Simulation summary

Compound & Symmetry & Case & Method & Remark & Result & measured \\
\hline
W3Mo & C2/m & neutral Mo vacancy, 32-atom cell & r2SCAN & - & average DOS within approximately ±0.4 eV of the Fermi level 0.477 states/eV per atom & - \\
tetragonal Sr₂CaSbBr₂Cl & P4/mmm & - & PET-OMAD-S (machine-learned potential) & - & lowest Γ-point phonon frequency excluding acoustic modes (imaginary reported as negative) 32.77 cm-1 & - \\
tetragonal Ba₂TiVO₆ & I4/mmm & - & r2SCAN+U & - & Néel point 23 K; molecular-field ordering temperature 57 K; Weiss constant θ -58 K; width of the magnon spectrum 30 meV; speed of the fastest magnons 18 km s⁻¹ & - \\
monoclinic Y₃IrGa₃ & C2/m & - & r2SCAN & - & density of states at the Fermi level 0.39 per eV per atom & - \\
triclinic BaV₁₃O₁₈ & P1 & - & r2SCAN+U & - & m*_DOS (electrons) 7.3 m₀; effective density of states at the conduction band edge at 300 K 5e+20 per cm³; energy separation to the next conduction band of the same spin 0.02 eV; absolute energy difference between the majority- and minority-spin conduction band edges 0.06 eV; effective hole mass 15 m₀; mdh* 9.7 m₀ & - \\
monoclinic Cu₄ScInAl₂S₄Se₄ & C2 & +2% equibiaxial strain in (100), other strain components zero & LDA & - & theoretical smallest direct gap 0.873 eV & - \\
monoclinic Y₅Au & C2/m & - & r2SCAN & - & D(EF) with spin-orbit interaction 0.92 per eV per atom & - \\
Tl2Bi2USe6 & C2/m & - & HSE06 & - & theoretical direct gap Eg^dir 1.97 eV & - \\
SrMnWO6 & P21/c & - & r2SCAN+U & - & density ρ 6.47 g/cm³; formation energy with respect to competing phases 58 meV per atom & - \\
CoSi on a Si(111) substrate, with interfacial Pd & - & - & r2SCAN with HSE06 band edges & this method failed its lab check & n-SBH 0.53 eV; p-SBH 0.59 eV & - \\
sphene (CaTiSiO₅) & C2/c & aluminum substituting for titanium (Al_Ti) & r2SCAN with HSE06 band edges & - & unpaired electron count at charge +2 1; unpaired electron count at charge +1 0.00; unpaired electron count at charge 0 1; unpaired electron count at charge -1 0.00 & - \\
Sc7Zr5 & Cm & - & r2SCAN & - & formation energy 0.06 eV per atom & - \\
triclinic Sb₂S₃ & P1̄ & aluminum substituting for antimony (Al_Sb), 2i position, fractional coordinates 0.42, 0.7, 0.66 & r2SCAN+rVV10 with HSE06 band edges & further charges may be stable & E(0/-1) - E_VBM 1.49 eV; E_CBM - E(0/-1) 0.95 eV; E(-1/-2) - E_VBM 2.23 eV; E_CBM - E(-1/-2) 0.21 eV & - \\
NaLuS₂(101̄4) on top of ZrOS(110) & - & - & r2SCAN+rVV10 with HSE06 band edges & - & VBM of NaLuS₂ relative to ZrOS 0.58 eV; CBM of NaLuS₂ relative to ZrOS 0.34 eV & - \\
tetragonal LaFeO₃ & P4/mbm & - & TM & - & average DOS within approximately ±0.2 eV of the Fermi level 0.546 states/eV per atom; spin polarization P close to the Fermi level -60.87 %; largest on-site spin moment 2.639 μB & LaFeO3 (Pnma): ordered moment = 4 μB (for Fe, 290 K, neutron powder diffraction) \\
monolayer SnSe in contact with TaSe₂ & - & - & r2SCAN+rVV10 with HSE06 band edges & this method failed a lab check: a barrier's change between two contacts, against spectra & n-SBH 1.55 eV; p-SBH -0.00950 eV & - \\
trigonal BaAgAu₂Zn₂ & P3̄m1 & - & r2SCAN & - & mean atomic volume 22.1 A^3/atom & - \\
tetragonal VO(PO₄) & P4/n & - & r2SCAN+rVV10 shifted to the HSE06 gap & - & zero-frequency electronic refractive index 2.09; optical permittivity ε_opt 4.35; index of refraction n for 589 nm light 2.17; long-wavelength refractive-index anisotropy 0.044; Δn at 589 nm 0.015; Abbe number 16 & - \\
Sc4CN & P2/m & - & r2SCAN & - & bulk resistivity times mean free path along the axis where the product is largest 21.3 ×10⁻¹⁶ Ω m² & - \\
orthorhombic CaSe₂O₅ & Pbca & - & r2SCAN & - & 11 component of the elastic stiffness tensor in Voigt notation 46.0 GPa; 12 component of the elastic stiffness tensor in Voigt notation 13.6 GPa; 13 component of the elastic stiffness tensor in Voigt notation 24.2 GPa; 22 component of the elastic stiffness tensor in Voigt notation 68.1 GPa; 23 component of the elastic stiffness tensor in Voigt notation 26.4 GPa; 33 component of the elastic stiffness tensor in Voigt notation 70.1 GPa & - \\
Nb₃V gate on a-Al₂O₃ & - & - & r2SCAN & a learned potential made the glass & separated-electrode WF 3.868 eV; unrelaxed interfacial separation energy per unit area 2.974 J m-2 & - \\
rutile SnO2 & P42/mnm & interstitial O & r2SCAN with HSE06 band edges & - & E(+2/+1) - E_VBM 0.20 eV; E_CBM - E(+2/+1) 2.64 eV; E(+1/0) - E_VBM 0.77 eV; E_CBM - E(+1/0) 2.07 eV & - \\
IrPd2Zn & I4/mmm & - & TM & - & average DOS within approximately ±0.2 eV of the Fermi level 1.179 states/eV per atom; average Fermi velocity 2.086 10⁵ m/s & - \\
orthorhombic TiAuZnGa & Pmmm & - & PET-OMat-S (machine-learned potential) & - & lowest Γ-point phonon frequency excluding acoustic modes (imaginary reported as negative) 79.87 cm-1 & - \\
orthorhombic Hf₂Fe₃Ga₄ & Fmmm & - & r2SCAN & - & formation energy -0.35 eV per atom & - \\
monoclinic Ba₄Pd₂PtO₁₀ & P2₁/c & - & r2SCAN+SOC & - & valence-band spin-splitting energy 0.00 meV; VB spin-splitting coefficient α 0.00 eV Å; spin splitting of the conduction band 0.00 meV; spin-splitting strength α in the conduction band 0.00 eV Å & - \\
monoclinic Ca₂ScMoO₆ & P2₁/c & - & r2SCAN+U & - & number of electrons in occupied 3d states per Sc atom 1.2; normalized first moment of the occupied Sc 3d projected density of states about the VBM -4.24 eV; number of electrons in occupied 4d states per Mo atom 3.5; normalized first moment of the occupied Mo 4d projected density of states about the VBM -5.18 eV; number of electrons in occupied 2p states per O atom 5.1; normalized first moment of the occupied O 2p projected density of states about the VBM -3.74 eV & - \\
monoclinic Ag₃SnP₇ & P2₁/m & - & r2SCAN+SOC & The undoped crystal's own electrons and holes change the coefficient by 10 μV/K or more up to 10¹⁸ per cm³ at 600 K and up to 10¹⁹ at 900 K, and the second set's often at heavier doping and lower temperature too. Those values hang on the gap, and on giving electrons and holes the same relaxation time. r2SCAN usually makes a gap too narrow. HSE06 gives these bands a gap of 1.09 eV & Seebeck coefficient S (undoped, DOS scattering, 600 K) -308 μV K⁻¹; Seebeck coefficient S (undoped, DOS scattering, 900 K) -188 μV K⁻¹ & - \\
Si3C & Pmn21 & - & r2SCAN & - & average DOS within approximately ±0.2 eV of the Fermi level 0.070 states/eV per atom & - \\
Y₁.₅Dy₀.₅O₃ & Ia3̄ & random substitutional alloy & r2SCAN & - & formation energy -3.88 eV per atom & - \\
Ag2Ga2Se3S & C2 & interstitial Zn & r2SCAN, against HSE06's band edges & - & donor depth below Ec 0.35 eV; deepest defect transition level, from the nearer of the VBM and CBM 0.35 eV & - \\
monoclinic Sc₅NbN₆ & C2/m & - & HSE06 & - & theoretical VBM–CBM gap 0.00 eV & - \\